DFT results

* triclinic SeICl in P1: rVV10 volume 35 Å³ per atom
* empressite (AgTe): hybrid DFT (HSE06) volume 27 Å³ per atom; vs expt.: volume = 25.74 Å³/atom (diffraction)
* Ca11AlP9 in Iba2: DFT (r2SCAN) volume 23 Å³ per atom
* rhombohedral InAl4P2N3 in R3m: DFT (r2SCAN) volume 15 Å³ per atom